Compound	Space group	Case	Theory	Remark	Result	experiment
CoGeTeO6	P-31c	-	r2SCAN+U	-	Co phonon band center 178 cm-1; Ge phonon band center 284 cm-1; Te phonon band center 262 cm-1; O phonon band center 500 cm-1	-
NiBa2TeO6	Fm-3m	-	r2SCAN+U	-	Néel transition temperature 20 K; mean-field critical temperature 51 K; asymptotic Curie temperature -141 K; energy span of the magnon dispersion 25 meV; maximum magnon velocity 16 km/s; velocity of the slowest spin waves 3.3 km/s	NiBa2TeO6 (R-3m): Néel temperature = 8.6 K (roughly, by magnetometry, on a polycrystal), Curie-Weiss temperature = -128 K (along c, from the magnetic susceptibility, on a single crystal), highest magnon energy = 10 meV (roughly, at 2 K, by inelastic neutron scattering, on a polycrystal)
SnGa3Rh4	I4/mmm	-	r²SCAN	-	principal component of the electric field gradient at the rhodium site 2.38 ×10²¹ V/m²; ηQ(Rh) 0.29; principal component of the electric field gradient at the tin site -9.00 ×10²¹ V/m²; ηQ(Sn) 0.00	-
Hf–Al–O–N glass (31.6 at.% Hf, 7.9 at.% Al, 31.5 at.% O and 29 at.% N)	-	-	r2SCAN+rVV10	a learned potential made the glass	harmonic heat capacity at 100 K 0.113 kJ/(kg K); harmonic heat capacity at 150 K 0.167 kJ/(kg K); harmonic heat capacity at 200 K 0.211 kJ/(kg K); harmonic heat capacity at 250 K 0.245 kJ/(kg K); harmonic heat capacity at room temperature 0.271 kJ/(kg K); harmonic heat capacity at 400 K 0.305 kJ/(kg K)	-
FeZnF4	Cmmm	-	r2SCAN+U	-	n-type DOS effective mass 0.49 mₑ; conduction-band effective DOS at room temperature 8.6e+18 per cm³; spacing of the two lowest conduction bands in the spin channel of the CBM 1.36 eV; mh 23 mₑ; effective hole mass for density of states calculations 22 mₑ; effective density of states in the valence band at room temperature 2.6e+21 per cm³	-
Hf3Te2(001)	I4/mmm	Te termination above Hf	r2SCAN+rVV10	-	Δz of surface Te (positive away from the slab center) 0.00 angstrom	-
PdPb2Br6	P21/c	-	r2SCAN+rVV10 and r2SCAN	-	electron Fröhlich parameter αe 5.63; average ħω_LO 13 meV	-
MnCuCsBr6	P1	-	r2SCAN+U+rVV10	-	local magnetic moment on Cu -0.44 Bohr magnetons; local magnetic moment on Mn 3.96 Bohr magnetons	-
Er2RhSi3	Fmmm	(112) surface	r2SCAN+rVV10	-	work function 3.99 eV	-
Al2In2N3As	Pmm2	-	PET-OMAD-S (machine-learned potential)	without LO-TO splitting	highest-frequency Γ mode without LO–TO splitting 621 cm-1	-
NbPaBaO6	P-31c	-	HSE	-	calculated minimum direct band gap 5.05 eV; calculated band gap with SOC 4.70 eV; calculated Eg^dir (with SOC) 4.75 eV	-
CoP3	Im-3	electron transport	HSE06 with spin–orbit coupling	-	maximum power factor per unit relaxation time (PF/τ) at room temperature 19 ×10¹⁰ W/(m K² s); maximum power factor per unit relaxation time (PF/τ) at 600 K 47 ×10¹⁰ W/(m K² s); maximum power factor per unit relaxation time (PF/τ) at 900 K 70 ×10¹⁰ W/(m K² s)	-
Hf2GeN	P63/mmc	-	r²SCAN	-	N(EF) including spin-orbit coupling 0.34 per eV per atom	-
PuNpO6Br2	C2/m	-	r2SCAN+U	-	mean Bader charge on neptunium atoms 2.88 e; mean Bader charge on plutonium atoms 2.80 e; mean Bader charge on bromine atoms -0.23 e; mean Bader charge on oxygen atoms -0.87 e	-
ZnCs2Si	Cmcm	-	r²SCAN	doubtful	electron effective mass 0.57 mₑ	-
Al2Cs2P2O9	P-1	neutral O vacancy (V_O) (site 4 of 5), 45-site supercell	HISS	-	calculated largest energy gap near the Fermi level 5.976 eV; calculated energy gap between occupied and unoccupied states 5.976 eV	-
NiFe2	P-3m1	-	r²SCAN	-	plasma energy ħω_p 6.76 eV; root-mean-square Fermi velocity 4.58 ×10⁵ m/s; product of resistivity and mean free path 6.83 ×10⁻¹⁶ Ω m²; ωp,min 6.23 eV; largest principal plasma frequency 7.01 eV; electrical resistivity times electron mean free path (ρ·λ) for transport along the best axis 6.02 ×10⁻¹⁶ Ω m²	-
C8H16	P21/c	-	r2SCAN+rVV10 shifted to the HSE06 gap	-	refractive index n for 589 nm light polarised normal to (001) 1.60; refractive index along the a axis at 589 nm 1.61; refractive index along the b axis at 589 nm 1.62	-
MnP-type NiGe	-	-	AM05	-	density of states N(E) averaged over approximately EF ± 0.2 eV 0.319 states/eV per atom	-
Li3NaK8Sb4	Imm2	-	r²SCAN	-	enthalpy of formation -0.59 eV per atom	-
LiO	C2/m	at 1.5 GPa	HSE06+BSE	-	lowest direct exciton binding energy 2.801 eV; excitation energy of the lowest-lying bright excitonic state 4.357 eV	-
In2Ca3P4	C2/c	-	r²SCAN	-	elastic constant C46 -6.7 GPa	-
Cu2Y2GeSi	P-6m2	-	r²SCAN	-	optical reflectivity R at 450 nm 34 %; optical reflectivity R at 550 nm 47 %; optical reflectivity R at 633 nm 61 %; optical reflectivity R at 650 nm 62 %	-
NiTi4P6O24	R-3	absolute temperature 600 K	r2SCAN+U	-	κph ∥ a 1.9 W/m·K; LTC along the b-axis 1.9 W/m·K; κ_lat (c axis) 1.6 W/m·K	-